| crystal | symmetry | case | functional | result | observed |
|---|---|---|---|---|---|
| BeTe | #216 | - | PET-OMAD-S (machine-learned potential) | mean linear thermal expansion coefficient at 300 K 7.022 10⁻⁶/K; mean Grüneisen parameter at 300 K 0.798; heat capacity at constant pressure at 300 K 41.28 J/(mol K); entropy at 298.15 K 53.12 J/(mol K) | linear thermal expansion coefficient = 7.66 10⁻⁶/K (300 K, handbook value) |
| TaSiC2 | #115 | - | PBEsol | lowest optical phonon at the zone centre (negative if imaginary) 82.58 cm⁻¹; mean linear thermal expansion coefficient at 300 K 1.981 10⁻⁶/K; mean Grüneisen parameter at 300 K 0.560; heat capacity at constant pressure at 300 K 67.52 J/(mol K); entropy at 298.15 K 68.00 J/(mol K) | - |
| half-Heusler HfCoSb | #216 | element: Sb | r2SCAN, harmonic | ratio of the lowest phonon gap's upper edge to its lower (1 if there is no gap) by r2SCAN 1.04; zero-point energy by r2SCAN 32.3 meV per atom; vibrational entropy at 298 K by r2SCAN 95.7 J/(mol K); mean frequency of Sb's vibrations by r2SCAN 163 cm⁻¹; mean force constant of Sb by r2SCAN 206 N/m; root-mean-square displacement of Sb along one axis at 0 K by r2SCAN 0.0309 Å | - |
| γ-VH2 | Fm-3m | - | LDA | lowest optical phonon at the zone centre (negative if imaginary) 1237 cm⁻¹; mean linear thermal expansion coefficient at 300 K 4.516 10⁻⁶/K; mean Grüneisen parameter at 300 K 1.087; heat capacity at constant pressure at 300 K 26.751 J/(mol K); entropy at 298.15 K 26.316 J/(mol K) | - |